Simulation summary

Q: What does hybrid DFT (HSE06) give for ScCs₂I₅ (P4/mmm)?
A: The volume is 52 Å³ per atom.

Q: What does DFT (PBEsol) give for CuBiO₄ (Cmmm) (+1% (001) biaxial strain)?
A: The volume is 12 Å³ per atom.

Task: estimate the rev-vdW-DF2 result for Re₂Cs₂S₅ (R3̄c).
Answer: volume 29 Å³ per atom
Measurements on it find a volume of 29.16 Å³/atom (diffraction).

Task: estimate the DFT (PBEsol) result for Ba3NdZn4 (P4/mmm).
Answer: volume 29 Å³ per atom